First-principles data

r2SCAN+rVV10 gives TlBaVS4 (P2_1/m) an energy above hull of 0.0 meV/atom, a cohesive energy of 4.46 eV/atom, a density of 4.55 g/cm³ and a formation energy with spin-orbit coupling of -1.316 eV/atom.

PBEsol+DMFT predicts that Ta substituting for V in V2PdAuS4 (P-3m1) (1 in 8) has a largest lasting moment of a d shell in the paramagnet of 0.212 μB and a largest instantaneous moment of a d shell of 1.799 μB.

r2SCAN+rVV10 and r2SCAN predicts that CdBeTe2 (Cm) (remark: signs depend on the cell's orientation) has a piezoelectric stress coefficient (e31) of -0.03 C/m², a piezoelectric stress coefficient (e32) of -0.03 C/m², a piezoelectric stress coefficient (e33) of 0.00 C/m² and a piezoelectric stress coefficient (e35) of -0.04 C/m².

r2SCAN with HSE06 band edges predicts that Cl incorporated on the O sublattice in B-type Dy2O3 (Wyck. 2a, frac. coords. 0 0 0, most defect-favoring growth limit) has a formation energy with Fermi level at valence band top (charge +1) of -3.35 eV.

HSE06 hybrid DFT predicts that Sc3Rh3Fe2CoCd3 (Imm2) (remark: doubtful: it relaxed to a cell whose proportions differ from the given one's by over 8%) has a net moment of 0.48 μB/atom.

r2SCAN with spin–orbit coupling gives electron carriers in La4Se7S (P1) (remark: The undoped crystal's own electrons and holes change the coefficient by 10 μV/K or more up to 10¹⁹ per cm³ at 600 K and up to 10¹⁹ at 900 K, and the second set's often at heavier doping and lower temperature too. Those values, of which some even have their sign reversed, hang on the gap, and on giving electrons and holes the same relaxation time. r2SCAN usually makes a gap too narrow) a Seebeck coefficient at 600 K (doping 1e+18 per cm³) of 71 μV/K, a Seebeck coefficient at 600 K (doping 1e+19 per cm³) of -242 μV/K and a Seebeck coefficient at 600 K (doping 1e+20 per cm³) of -110 μV/K.

r2SCAN with spin–orbit coupling predicts that electrons in NaBaPdH3 (P63/mmc) has a Seebeck coefficient at 300 K (doping 1e+18 per cm³) of -610 μV/K, a Seebeck coefficient at 300 K (doping 1e+19 per cm³) of -412 μV/K, a Seebeck coefficient at 300 K (doping 1e+20 per cm³) of -224 μV/K and a Seebeck coefficient at 300 K (doping 1e+21 per cm³) of -89 μV/K.

r2SCAN meta-GGA gives Ru2Rh2Co5 (Imm2) a density of 10.42 g/cm³, a mean distance to the nearest neighbour of 2.551 Å, a lattice constant a of 3.631 Å, a lattice constant b of 7.844 Å, a lattice constant c of 7.862 Å and a mean distance from Rh to its 12 nearest neighbours of 2.613 Å.

r2SCAN meta-GGA predicts that V4Ga3Al2 (C2/m) has an elastic constant (C11) of 206 GPa, an elastic constant (C12) of 117 GPa, an elastic constant (C13) of 53.6 GPa, an elastic constant (C22) of 168 GPa, an elastic constant (C23) of 73.5 GPa and an elastic constant (C33) of 175 GPa.

HSE06 with spin–orbit coupling predicts that 1T-TiS2 has a undoped conductivity over relaxation time (a, 300 K) of 7.7e-05 ×10¹⁸ per Ω m s, a undoped conductivity over relaxation time (a, 600 K) of 0.059 ×10¹⁸ per Ω m s, a undoped conductivity over relaxation time (a, 900 K) of 0.71 ×10¹⁸ per Ω m s, a undoped conductivity over relaxation time (c, 300 K) of 1.1e-05 ×10¹⁸ per Ω m s, a undoped conductivity over relaxation time (c, 600 K) of 0.011 ×10¹⁸ per Ω m s and a undoped conductivity over relaxation time (c, 900 K) of 0.17 ×10¹⁸ per Ω m s.

r2SCAN meta-GGA predicts that Hf2RhCu3 (P4mm) has a states at Fermi level with spin-orbit coupling of 0.41 per eV per atom and a cohesive energy with spin-orbit coupling of 5.20 eV/atom.

r2SCAN+rVV10 gives Fr5CuO2Te (P4/mmm) a mean Bader charge (Fr) of 0.75 e, a mean Bader charge (Cu) of 0.33 e, a mean Bader charge (O) of -1.34 e and a mean Bader charge (Te) of -1.42 e.

HSE06 hybrid DFT predicts that Al4C2SeS (I-4) has a calculated least direct gap of 2.28 eV and a calculated band gap with spin-orbit coupling of 2.25 eV.

r2SCAN meta-GGA gives YPdAg2 (Pmmn) a calculated band gap of 0.00 eV.

r2SCAN with HSE06 band edges predicts that a lead/silicon(001) Schottky junction has an electron barrier of 0.78 eV and a hole barrier of 0.34 eV. Experiment gives Pb on Si a Schottky barrier for electrons of 0.61 eV (single crystal, (111) face, zero-bias barrier, vacuum-cleaved surface, J/V and photoelectric) and a Schottky barrier for holes of 0.55 eV (300 K, p-type).

r2SCAN with HSE06 band edges gives Ni incorporated on the Mg sublattice in MgGeN2 (I-42d) a unpaired electrons (charge +2) of 2, a unpaired electrons (charge +1) of 3, a unpaired electrons (charge 0) of 2 and a unpaired electrons (charge -1) of 1.

r2SCAN+rVV10 gives La5PdSe4 (I4/mmm) a mean Bader basin volume (La) of 23.4 Å³, a mean Bader basin volume (Pd) of 33.6 Å³ and a mean Bader basin volume (Se) of 32.5 Å³.

r2SCAN+U predicts that LaMn3Ga4O12 (Im-3) has an energy above hull of 16 meV/atom and a density of 6.31 g/cm³.

r2SCAN and r2SCAN+rVV10 gives CdZnTeSe (R3m) (remark: signs depend on the cell's orientation) an electrons' part of the Pockels coefficient (r33) of 3.54 pm/V, an electrons' part of the Pockels coefficient (r22) of -3.12 pm/V, an electrons' part of the Pockels coefficient (r51) of -2.32 pm/V and an electrons' part of the Pockels coefficient (r13) of -2.33 pm/V.

HSE06 hybrid DFT predicts that Ag2PbSnCl6 (R3) has an energy of formation of -0.92 eV/atom.

r2SCAN meta-GGA predicts that BaNi5Ge2 (Immm) has a colour CIELAB (L*) of 79, a colour CIELAB (a*) of 2, a colour CIELAB (b*) of 3 and a colour CIELAB (C*) of 4.

r2SCAN meta-GGA predicts that thiospinel MnSc2S4 (temperature: 300 K) has a cubic forces at classical thermal displacements percent of harmonic of 19, a four phonon percent of heat carrying phonons scattering of 6 and a tunnelling percent of conductivity of 4.

DSH gives HInO2 (R3m) a calculated smallest direct gap of 5.325 eV. When HInO2 (Pmn21) is measured, the optical gap is 3.7 eV (at an unstated temperature, by diffuse reflectance, on a powder).

r2SCAN+rVV10 gives R-3m Sb(0001) on Fm-3m Pd(111) a work of separation of 2.25 J/m², a shortest distance across of 2.48 Å and a contact potential of -1.27 eV.

r2SCAN with HSE06 band edges gives Al incorporated on the Zn sublattice in LaZnPO (P4/nmm) (remark: further charges may be stable) a transition level above valence band (+1/0) of 1.43 eV and a transition level below conduction band (+1/0) of 0.01 eV.

r2SCAN meta-GGA gives CaScInGa (P4mm) an interband ε2 (3 eV) of 12 and an interband ε2 (5 eV) of 6.4.

r2SCAN meta-GGA predicts that Ag2CdGeS4 (Pna2_1) has an electron density of states mass of 0.18 m_e, an effective density of conduction states at 300 K of 1.8e+18 per cm³, a distance to the next conduction band of 1.03 eV, a hole mass of 1.5 m_e, a hole density of states mass of 2.1 m_e and an effective density of valence states at 300 K of 7.8e+19 per cm³.

r2SCAN+rVV10 predicts that Cs2IrS2 (Immm) has an energy above hull of 50 meV/atom, a cohesive energy of 3.97 eV/atom, a density of 6.15 g/cm³, a formation energy with spin-orbit coupling of -0.911 eV/atom and a states at Fermi level with spin-orbit coupling of 0.50 per eV per atom.

DFT-LDA gives CdHg2MgTe4 (I-4) (remark: without LO-TO splitting) a top optical phonon of 261 cm-1.

r2SCAN+rVV10 gives Sr8As5P (I-4) a mean Bader charge (Sr) of 1.38 e, a mean Bader charge (As) of -1.83 e and a mean Bader charge (P) of -1.91 e.

r2SCAN meta-GGA predicts that NaBi3S5 (P-1) has an electronic permittivity of 9.88.

r2SCAN+rVV10 with HSE06 band edges predicts that a Ca vacancy in BaCaMgAsP (Cmc2_1) has a transition level above valence band (0/-1) of 0.02 eV, a transition level below conduction band (0/-1) of 1.29 eV, a transition level above valence band (-1/-2) of 0.09 eV and a transition level below conduction band (-1/-2) of 1.22 eV.